Calculated properties

Within r²SCAN, Na4TeO5 (No. 79) (biaxially strained by +1% in the (110) plane) is found to have a calculated lowest direct bandgap of 2.579 eV.

Sr2IrH5 (No. 107) (uniaxial [001] strain of +1.2%) was studied in GW (G0W0@HSE06), where its calculated lowest direct bandgap equals 1.899 eV.

silver thioaluminate (AgAlS2) (No. 33) (uniaxial [001] strain of -1.5%) was studied in HSE06, where its calculated lowest direct bandgap equals 3.372 eV, its energy relative to the unstrained structure equals 1.309 meV/atom and its uniaxial stress σ (positive in tension) equals -1.279 GPa. In experiments on unstrained AgAlS2 (I-42d), the band gap is 3.19 eV (single crystal, 300 K, thermoreflectance).

Within DSH, InAl2B2N5 (Imm2) (-3% uniaxial strain along [001]) is found to have a calculated lowest direct bandgap of 4.347 eV.